Experimental results

When V3Ge (Pm-3n, 8 atoms per cell, diffraction) is measured, the unit cell volume is 108.4 Å³, or 13.55 Å³ per atom.
Researchers measured RuGe (P213, Z = 4, X-ray diffraction) and found that its unit cell volume is 113.9 Å³, or 14.23 Å³ per atom.
Researchers measured C3H4O2 (P212121, Z = 8, 150 K, diffraction) and found that its unit cell volume is 582.8 Å³, or 8.09 Å³ per atom.
When ScRu (Pm-3m, 2 atoms per cell, diffraction) is measured, the unit cell volume is 32.86 Å³, or 16.43 Å³ per atom.
Researchers measured MnI2 (hexagonal, P-3m1, Z = 1) and found that its unit cell volume is 102.8 Å³, or 34.27 Å³ per atom.
Researchers measured ZnSe (P63mc, 4 atoms per cell, diffraction) and found that its unit cell volume is 89.58 Å³, or 22.39 Å³ per atom.
Researchers measured BiPd (Cmc21, Z = 16, diffraction) and found that its unit cell volume is 668.7 Å³, or 20.90 Å³ per atom.
When Cu2Mg (C15 (Cu2Mg type), Fd-3m, Z = 8) is measured, the unit cell volume is 347.4 Å³, or 14.48 Å³ per atom.
When NbMn2 (C14 Laves, MgZn2-type, P63/mmc, 12 atoms per cell, 300 K, single crystal XRD) is measured, the unit cell volume is 165.6 Å³, or 13.80 Å³ per atom.
When Cd (hcp, P63/mmc, 2 atoms per cell, 298 K) is measured, the unit cell volume is 43.22 Å³, or 21.61 Å³ per atom.
When MnS (α, NaCl type, Fm-3m, Z = 4) is measured, the unit cell volume is 143.3 Å³, or 17.91 Å³ per atom.
When Ba2V3HO9 (P21/m, Z = 2, 293 K, diffraction) is measured, the unit cell volume is 408.5 Å³, or 13.62 Å³ per atom.
Researchers measured LaZn4 (Cmcm, 20 atoms per cell, 296 K, diffraction) and found that its unit cell volume is 400.2 Å³, or 20.01 Å³ per atom.
Researchers measured HoSi2Pd2 (I4/mmm, 10 atoms per cell, diffraction) and found that its unit cell volume is 173.4 Å³, or 17.34 Å³ per atom.
When Bi2O3 (β, P-421c, 20 atoms per cell) is measured, the unit cell volume is 337.6 Å³, or 16.88 Å³ per atom.
Researchers measured N3SeS4Cl5 (P212121, 52 atoms per cell, diffraction) and found that its unit cell volume is 1182 Å³, or 22.73 Å³ per atom.
When Nd2Mn3Cu9P7 (P-6, Z = 1, 173 K, diffraction) is measured, the unit cell volume is 309.2 Å³, or 14.72 Å³ per atom.
Researchers measured CBr4 (C2/c, 160 atoms per cell, diffraction) and found that its unit cell volume is 5101 Å³, or 31.88 Å³ per atom.
When Na3AlAs2 (Ibam, 24 atoms per cell) is measured, the unit cell volume is 584.1 Å³, or 24.34 Å³ per atom.
When P2Pt (Pa-3, 12 atoms per cell, diffraction) is measured, the unit cell volume is 184.8 Å³, or 15.40 Å³ per atom.
When WS2 (hexagonal P63/mmc, P63/mmc, Z = 2) is measured, the unit cell volume is 107.1 Å³, or 17.85 Å³ per atom.
Researchers measured Ba2NiP2O8 (P21/c, Z = 4, diffraction) and found that its unit cell volume is 750.1 Å³, or 14.42 Å³ per atom.
Researchers measured Cs (bcc, Im-3m, 2 atoms per cell) and found that its unit cell volume is 238.3 Å³, or 119.16 Å³ per atom.
When SiC (R3m, hexagonal axes, Z = 84, diffraction) is measured, the unit cell volume is 1737 Å³, or 10.34 Å³ per atom.